DFT results

* MgZrPt6 (P4/mmm): r2SCAN ΔE_hull 0.0 meV/atom, cohesive energy 6.09 eV per atom, electronic DOS g(E_F) 0.68 per eV per atom, bare Sommerfeld coefficient 12.88 mJ/(mol K²), D_calc 17.01 g/cm3, formation energy with SOC -0.875 eV per atom
* In2Pd2Y (No. 129): r2SCAN ΔE_hull 111 meV/atom, cohesive energy 4.10 eV per atom, electronic DOS g(E_F) 0.52 per eV per atom, bare Sommerfeld coefficient 6.15 mJ/(mol K²), D_calc 8.26 g/cm3
* Hf4Nb2C3S3 (C2/c): r2SCAN ΔE_hull 3 meV/atom, cohesive energy 7.14 eV per atom, electronic DOS g(E_F) 0.35 per eV per atom, bare Sommerfeld coefficient 9.8 mJ/(mol K²), D_calc 9.85 g/cm3, formation energy with SOC -1.307 eV per atom
* FePdV2 (No. 123): r2SCAN ΔE_hull 135 meV/atom, cohesive energy 4.58 eV per atom, electronic DOS g(E_F) 0.76 per eV per atom, bare Sommerfeld coefficient 7.12 mJ/(mol K²), D_calc 8.51 g/cm3
* Ag3CaO12Pd4 (No. 204): r2SCAN ΔE_hull 42 meV/atom, cohesive energy 3.73 eV per atom, electronic DOS g(E_F) 0.43 per eV per atom, bare Sommerfeld coefficient 20.4 mJ/(mol K²), D_calc 7.26 g/cm3
* B4VW2 (No. 71): r2SCAN ΔE_hull 32 meV/atom, cohesive energy 7.01 eV per atom, electronic DOS g(E_F) 0.31 per eV per atom, bare Sommerfeld coefficient 5.04 mJ/(mol K²), D_calc 11.79 g/cm3, formation energy with SOC -0.512 eV per atom
* Hf2GeSb (R3m): r2SCAN ΔE_hull 87 meV/atom, cohesive energy 5.40 eV per atom, electronic DOS g(E_F) 0.50 per eV per atom, bare Sommerfeld coefficient 4.68 mJ/(mol K²), D_calc 10.37 g/cm3, formation energy with SOC -0.617 eV per atom
* Ag4Al2Zn3 (No. 2): r2SCAN ΔE_hull 12 meV/atom, cohesive energy 2.60 eV per atom, electronic DOS g(E_F) 0.21 per eV per atom, bare Sommerfeld coefficient 4.41 mJ/(mol K²), D_calc 8.02 g/cm3
* CoMnNiZn (No. 216): r2SCAN ΔE_hull 70 meV/atom, cohesive energy 3.67 eV per atom, electronic DOS g(E_F) 0.58 per eV per atom, bare Sommerfeld coefficient 5.44 mJ/(mol K²), D_calc 8.44 g/cm3
* AlBa8Sn2 (No. 12): r2SCAN ΔE_hull 41 meV/atom, cohesive energy 2.83 eV per atom, electronic DOS g(E_F) 0.29 per eV per atom, bare Sommerfeld coefficient 7.6 mJ/(mol K²), D_calc 4.43 g/cm3
* GaLa2Te (No. 123): r2SCAN+rVV10 ΔE_hull 114 meV/atom, cohesive energy 4.67 eV per atom, electronic DOS g(E_F) 0.75 per eV per atom, bare Sommerfeld coefficient 7.08 mJ/(mol K²), D_calc 6.08 g/cm3, formation energy with SOC -1.173 eV per atom
* Cu5GaY6 (No. 65): r2SCAN ΔE_hull 32 meV/atom, cohesive energy 4.22 eV per atom, electronic DOS g(E_F) 0.52 per eV per atom, bare Sommerfeld coefficient 14.8 mJ/(mol K²), D_calc 6.03 g/cm3
* Hg3SSe2 (No. 36): r2SCAN+rVV10 ΔE_hull 35 meV/atom, cohesive energy 2.00 eV per atom, electronic DOS g(E_F) 0.005 per eV per atom, bare Sommerfeld coefficient 0.072 mJ/(mol K²), D_calc 7.87 g/cm3, formation energy with SOC -0.227 eV per atom
* AsAuTe4 (No. 12): r2SCAN+rVV10 ΔE_hull 46 meV/atom, cohesive energy 2.81 eV per atom, electronic DOS g(E_F) 0.46 per eV per atom, bare Sommerfeld coefficient 6.54 mJ/(mol K²), D_calc 8.16 g/cm3, formation energy with SOC 0.008 eV per atom
* AlZn7 (No. 225): r2SCAN ΔE_hull 35 meV/atom, cohesive energy 1.70 eV per atom, electronic DOS g(E_F) 0.30 per eV per atom, bare Sommerfeld coefficient 5.60 mJ/(mol K²), D_calc 6.90 g/cm3
* NaIr3B2 (P6/mmm): r2SCAN ΔE_hull 14 meV/atom, cohesive energy 6.13 eV per atom, electronic DOS g(E_F) 0.36 per eV per atom, bare Sommerfeld coefficient 5.10 mJ/(mol K²), D_calc 13.22 g/cm3, formation energy with SOC -0.305 eV per atom
* CrNiSe4 (No. 10): r2SCAN+rVV10 ΔE_hull 42 meV/atom, cohesive energy 3.72 eV per atom, electronic DOS g(E_F) 0.39 per eV per atom, bare Sommerfeld coefficient 5.52 mJ/(mol K²), D_calc 6.11 g/cm3
* BaIn3Ir (No. 221): r2SCAN ΔE_hull 51 meV/atom, cohesive energy 3.71 eV per atom, electronic DOS g(E_F) 0.34 per eV per atom, bare Sommerfeld coefficient 3.95 mJ/(mol K²), D_calc 7.98 g/cm3, formation energy with SOC -0.442 eV per atom
* MnPd4PtP (P4/mmm): r2SCAN ΔE_hull 0.0 meV/atom, cohesive energy 4.64 eV per atom, electronic DOS g(E_F) 0.26 per eV per atom, bare Sommerfeld coefficient 4.34 mJ/(mol K²), D_calc 11.22 g/cm3, formation energy with SOC -0.529 eV per atom
* AgGdTl (No. 187): r2SCAN ΔE_hull 0.0 meV/atom, cohesive energy 3.34 eV per atom, electronic DOS g(E_F) 0.54 per eV per atom, bare Sommerfeld coefficient 3.84 mJ/(mol K²), D_calc 10.76 g/cm3, formation energy with SOC -0.384 eV per atom
* FeNi2Pd6 (No. 69): r2SCAN ΔE_hull 0.0 meV/atom, cohesive energy 4.39 eV per atom, electronic DOS g(E_F) 0.63 per eV per atom, bare Sommerfeld coefficient 13.41 mJ/(mol K²), D_calc 10.88 g/cm3
* Ca3P2Pd7 (No. 65): r2SCAN ΔE_hull 50 meV/atom, cohesive energy 4.31 eV per atom, electronic DOS g(E_F) 0.52 per eV per atom, bare Sommerfeld coefficient 14.8 mJ/(mol K²), D_calc 7.15 g/cm3
* FeNiO8P2 (No. 146): r2SCAN ΔE_hull 70 meV/atom, cohesive energy 5.13 eV per atom, electronic DOS g(E_F) 0.15 per eV per atom, bare Sommerfeld coefficient 4.3 mJ/(mol K²), D_calc 3.65 g/cm3
* OSn3Zr5 (No. 193): r2SCAN ΔE_hull 13 meV/atom, cohesive energy 5.71 eV per atom, electronic DOS g(E_F) 0.55 per eV per atom, bare Sommerfeld coefficient 11.79 mJ/(mol K²), D_calc 7.74 g/cm3, formation energy with SOC -1.145 eV per atom
* H3Nb4S6Se2 (No. 187): r2SCAN+rVV10 ΔE_hull 7 meV/atom, cohesive energy 4.88 eV per atom, electronic DOS g(E_F) 0.09 per eV per atom, bare Sommerfeld coefficient 3.1 mJ/(mol K²), D_calc 4.83 g/cm3
* La3Sn (No. 139): r2SCAN ΔE_hull 39 meV/atom, cohesive energy 4.28 eV per atom, electronic DOS g(E_F) 1.06 per eV per atom, bare Sommerfeld coefficient 9.96 mJ/(mol K²), D_calc 6.91 g/cm3, formation energy with SOC -0.516 eV per atom
* TiCo5 (Cmmm): r2SCAN ΔE_hull 39 meV/atom, cohesive energy 4.82 eV per atom, electronic DOS g(E_F) 0.64 per eV per atom, bare Sommerfeld coefficient 9.00 mJ/(mol K²), D_calc 8.31 g/cm3
* Rh9Ir2Pd (P4/mmm): r2SCAN ΔE_hull 26 meV/atom, cohesive energy 5.60 eV per atom, electronic DOS g(E_F) 1.16 per eV per atom, bare Sommerfeld coefficient 32.6 mJ/(mol K²), D_calc 14.12 g/cm3, formation energy with SOC 0.005 eV per atom
* Ca2Ga4SnZn3 (No. 115): r2SCAN ΔE_hull 51 meV/atom, cohesive energy 2.69 eV per atom, electronic DOS g(E_F) 0.19 per eV per atom, bare Sommerfeld coefficient 4.5 mJ/(mol K²), D_calc 5.60 g/cm3, formation energy with SOC -0.367 eV per atom
* Ga2Mg3Rh3 (No. 71): r2SCAN ΔE_hull 90 meV/atom, cohesive energy 3.93 eV per atom, electronic DOS g(E_F) 0.21 per eV per atom, bare Sommerfeld coefficient 4.00 mJ/(mol K²), D_calc 7.21 g/cm3
* Au2Pb (Fd-3m): r2SCAN ΔE_hull 14 meV/atom, cohesive energy 3.28 eV per atom, electronic DOS g(E_F) 0.18 per eV per atom, bare Sommerfeld coefficient 1.26 mJ/(mol K²), D_calc 15.35 g/cm3, formation energy with SOC -0.007 eV per atom; vs expt.: formation enthalpy = -9.3 kJ/mol (298 K, drop solution calorimetry in liquid lead); Au2Pb (Pbcn): Sommerfeld coefficient = 2.199 mJ/(mol K²) (from 1.3 to 2.5 K, by heat capacity, on a single crystal)
* GaMgMn (No. 11): r2SCAN ΔE_hull 24 meV/atom, cohesive energy 2.75 eV per atom, electronic DOS g(E_F) 0.29 per eV per atom, bare Sommerfeld coefficient 2.04 mJ/(mol K²), D_calc 4.80 g/cm3